Simulation summary

r2SCAN + SOC run on Cu2ZnSiTeSe3 in Cm finished: r2SCAN gap with the coupling = 0.63 eV
r2SCAN + SOC run on Li3Mg2PaSe6 in C2/m, no. 12 finished: r2SCAN gap with the coupling = 1.68 eV
r2SCAN + SOC run on C12H21NO2 in P-1, no. 2 finished: r2SCAN gap with the coupling = 2.95 eV
r2SCAN + SOC run on C14H8Ag2N8 in P-1, no. 2 finished: r2SCAN gap with the coupling = 1.91 eV
r2SCAN + SOC run on Sr4PbO6 in R-3c, no. 167 finished: r2SCAN gap with the coupling = 2.61 eV
r2SCAN + SOC run on Li2ZnHfO4 in I-4m2, no. 119 finished: r2SCAN gap with the coupling = 3.29 eV
r2SCAN + SOC run on CuAu-ordered Ga2AsP in P-4m2, no. 115 finished: r2SCAN gap with the coupling = 1.47 eV [observed: Ga2AsP (alloy, F-43m): band gap 2.0 eV (300 K)]
r2SCAN + SOC run on C3H6N10O in P21/c finished: r2SCAN gap with the coupling = 1.09 eV
r2SCAN + SOC run on ZnSnF6 in P-31c, no. 163 finished: r2SCAN gap with the coupling = 4.63 eV
r2SCAN + SOC run on Ba2AlSbSe5 in Cmc21, no. 36 finished: r2SCAN gap with the coupling = 1.54 eV
r2SCAN + SOC run on CsKCa2Sb2 in P4mm, no. 99 finished: r2SCAN gap with the coupling = 1.80 eV
r2SCAN + SOC run on BaSrH2Se in Cmcm finished: r2SCAN gap with the coupling = 2.91 eV